Calculated properties

Ga₃Mo₂ in P4/m by r2SCAN meta-GGA -> volume 15.2 Å³ per atom
perovskite KTO, (110) plane strained biaxially by +0.5% by HSE06 hybrid DFT -> volume 12.8 Å³ per atom [experiment: unstrained KTaO3 (Pm-3m): volume = 12.69 Å³/atom (298 K, diffraction)]
Au₂MgSn in P4/mmm by GGA-PBEsol -> volume 19.0 Å³ per atom
Ca6Mg2CN in P4/mmm, 2 + 2 superlattice by HSE06 hybrid DFT -> volume 26.4 Å³ per atom
Mg₂O₄Pb in Pbam by r2SCAN meta-GGA -> volume 12.0 Å³ per atom
Pt in R-3m, +2% biaxial strain in the (0001) plane by GGA-PBEsol -> volume 15.3 Å³ per atom [experiment: unstrained Pt (Fm-3m): volume = 15.08 Å³/atom (diffraction)]
CoSc₅ in C2/m by r2SCAN meta-GGA -> volume 21.5 Å³ per atom
Pd₄Sc₃Zr in R-3m by r2SCAN meta-GGA -> volume 18.2 Å³ per atom